1. FeRh2Se4 in C2/m, no. 12: HSE06 calculated Eg 0.62 eV
2. In(NO3)3·5H2O in C2/c, no. 15: r2SCAN+rVV10 formation enthalpy -0.88 eV per atom
3. CsHBrF in Pm: r2SCAN+rVV10 number of electrons in occupied 5p states per Cs atom 6.0, occupied Cs 5p band centre relative to the VBM -6.80 eV, number of electrons in occupied 1s states per H atom 0.3, occupied H 1s band centre relative to the VBM -6.60 eV, number of electrons in occupied 4p states per Br atom 5.7, occupied Br 4p band centre relative to the VBM -0.69 eV
4. LuOs3B2 in P6/mmm: r2SCAN wavelength of the dip in reflectivity 460 nm, reflectance at the dip 39 %
5. ZnBe4Se5 in P2_1, no. 4, lithium substitutional on beryllium: the study of a defect (r2SCAN+rVV10, against HSE06's band edges, with one trapped carrier's self-interaction removed) ΔHf of the defect at EF = E_VBM + Eg/2 in its most favorable growth limit -0.29 eV
6. Ba3Ga2O6 in I4/mmm, no. 139: r2SCAN shifted to the HSE06 gap calculated offset of the absorption onset above the band gap 0.52 eV, E_onset (direct absorption, α = 10/μm) 4.27 eV, direct optical absorption coefficient α at λ = 589 nm 0.00 per μm, photovoltaic efficiency limit of a 0.5 μm film from direct optical transitions 4.1 %
7. Na2CeS3 in C2/m, no. 12: r2SCAN 1D u_rms(Na) at 298 K 0.143 Å, 1D u_rms(Ce) at 298 K 0.091 Å, 1D u_rms(S) at 298 K 0.106 Å
8. Ba0.5Sr0.5ZrO3/Ba0.5Ca0.5HfO3 on Ba0.5Sr0.5ZrO3(001): a dielectric-dependent hybrid + spin-orbit coupling valence-band edge of the first layer above that of the second layer 0.086 eV, calculated band gap Eg of the first layer 5.496 eV, calculated band gap Eg of the second layer 6.069 eV
9. CoMoF6 in R-3: r2SCAN+U+rVV10 shear modulus of elasticity 21 GPa, Young's modulus 53 GPa
10. BaLaMnF7 in Pna2_1, no. 33: r2SCAN+U (remark: the magnetic order is undecided) total magnetic moment per atom 0.50 μB/atom
11. BaFe2(PO4)2 in P1, no. 1: r2SCAN+U me* (DOS) 14 mₑ, effective density of states at the conduction band edge at 300 K 1.3e+21 cm⁻³, E(next same-spin CB) − E(lowest CB) 0.07 eV, effective mass of a hole (m*h) 15 mₑ, valence band DOS mass 14 mₑ, effective DOS Nv (T = 300 K) 1.3e+21 cm⁻³
12. Pr2Mn3Cu9P7 in P-6, no. 174: r2SCAN average volume per atom 14.6 Å³/atom; vs experimental value: volume = 14.78 Å³/atom (173 K, diffraction)
13. Li3CuO3 in P4_2/mnm, no. 136: r2SCAN highest phonon frequency ω_max 703 cm^-1, maximum ωLO(Γ) 703 cm^-1, phonon band centre 413 cm^-1, first-moment Debye temperature 792 K, max. phononic bandgap width 0 cm^-1, zero-point vibrational energy (ZPVE) 76.8 meV per atom
14. C16H11N2OP in P-1: r2SCAN+rVV10 effective mass of holes at an angle of 2° to [1−10] 2.4 mₑ, effective mass of holes at an angle of 17° to [110] 27 mₑ
15. orthorhombic perovskite KCaF3, fluorine interstitial: r2SCAN with HSE06 band edges charge-state transition level (+1/0) referenced to the VBM 0.85 eV, charge-state transition level (+1/0) under the CBM 8.11 eV, charge-state transition level (0/−1) referenced to the VBM 2.55 eV, charge-state transition level (0/−1) under the CBM 6.42 eV
16. Ta3N5(110) with a Sb(0001) overlayer: r2SCAN+rVV10 (remark: this method failed a lab check: work of separation) work of separation 0.46 J/m^2